| Formula | Symmetry | System | Method | Remark | Result | measured |
|---|---|---|---|---|---|---|
| K3Cu2O4 | Cmcm | at 300 K | r²SCAN | - | lattice thermal conductivity within one 100 nm grain (a) 2.0 W/(m K); lattice thermal conductivity within one 100 nm grain (b) 1.4 W/(m K); lattice thermal conductivity within one 100 nm grain (c) 3.2 W/(m K) | - |
| TiHfGe2O8 | I-4, No. 82 | - | GGA-PBEsol | - | lowest optical phonon at the zone centre (negative if imaginary) 141.2 cm⁻¹; mean lattice thermal conductivity at 300 K 5.169 W/(m K); lattice thermal conductivity across the c axis at 300 K 5.903 W/(m K); lattice thermal conductivity along the c axis at 300 K 3.701 W/(m K); mean lattice thermal conductivity at 300 K with a single isotope of each element 5.197 W/(m K) | - |
| TiRhGa3 | Pm-3m | - | r²SCAN | - | electrons per atom (filled shells, Ti 3d) 3.0; band centre from the Fermi level (filled shells, Ti 3d) -2.01 eV; electrons per atom (filled shells, Rh 4d) 8.4; band centre from the Fermi level (filled shells, Rh 4d) -3.26 eV; electrons per atom (filled shells, Ga 4s) 1.0; band centre from the Fermi level (filled shells, Ga 4s) -7.42 eV | - |
| cesium indium plutonium iodide (CsIn2PuI6) | P1, No. 1 | - | r2SCAN+U | - | magnetic moment 0.50 μB per atom | - |
| Rb2Tl3InBr6 | C2/m | - | r2SCAN+rVV10 | - | formation energy -1.23 eV per atom | - |
| rubidium potassium cadmium sulfide (RbKCdS2) | I-4m2, No. 119 | - | GGA-PBEsol | - | hole mass (harmonic mean over directions) 1.478 m_e | - |
| YSiF7 | P2_1, No. 4 | at 300 K | r²SCAN | - | cubic forces at classical thermal displacements percent of harmonic 14; four phonon percent of heat carrying phonons scattering 24; tunnelling percent of conductivity 15 | - |
| CaAg5 | F-43m | - | MS2 | doubtful: it includes the strain energy of another functional's geometry | formation energy -0.13 eV per atom | - |
| CaBaAs2O7 | P-1, No. 2 | - | r²SCAN | - | energy above hull 0.0 meV/atom; cohesive energy 4.99 eV/atom; density 4.41 g/cm³ | - |
| niobium molybdenum sulfide (NbMoS4) | P-6m2, No. 187 | - | r2SCAN+rVV10 | - | mean Bader charge (Nb) 1.69 e; mean Bader charge (Mo) 1.34 e; mean Bader charge (S) -0.76 e | - |
| scandium indium telluride (ScInTe3) | Cmc2_1, No. 36 | F at the Te position (F_Te), site 4a at 0 0.4 0.69 | r2SCAN+rVV10 with HSE06 band edges | - | transition level above valence band (+1/0) 0.20 eV; transition level below conduction band (+1/0) 0.95 eV; transition level above valence band (0/-1) 0.47 eV; transition level below conduction band (0/-1) 0.69 eV | - |
| MnWN2 | Pbcm | - | r2SCAN shifted to the HSE06 gap | - | calculated onset above band gap 0.78 eV; onset of direct absorption at 10 per μm 2.10 eV; direct absorption at 589 nm 10 per μm; efficiency of an ideal solar cell 0.5 μm thick by direct absorption 12.7 % | - |
| 1T-TiTe2 | - | - | HSE | - | calculated band gap 0.00 eV | band gap = 0 eV (metallic, no gap) |
| Sr3Fe3TaSi2O14 | P321 | - | r2SCAN+U | - | electron density of states mass 5.8 m_e; effective density of conduction states at 300 K 3.5e+20 per cm³; distance to the next conduction band of its spin 0.00 eV; distance to the conduction bottom of the other spin 0.11 eV; hole mass 5.4 m_e; hole density of states mass 2.8 m_e | - |
| barium aluminum tantalum oxide (BaAlTaO5) | C2/c, No. 15 | - | r2SCAN shifted to the HSE06 gap | - | onset of direct absorption at 1 per μm 5.45 eV; calculated onset above band gap 0.19 eV; onset of direct absorption at 10 per μm 5.78 eV; direct absorption at 589 nm 0.00 per μm; efficiency of an ideal solar cell 0.5 μm thick by direct absorption 0.0 % | - |
| Cu2GeTe3 | Imm2, No. 44 | - | HSE | - | calculated band gap 0.00 eV | - |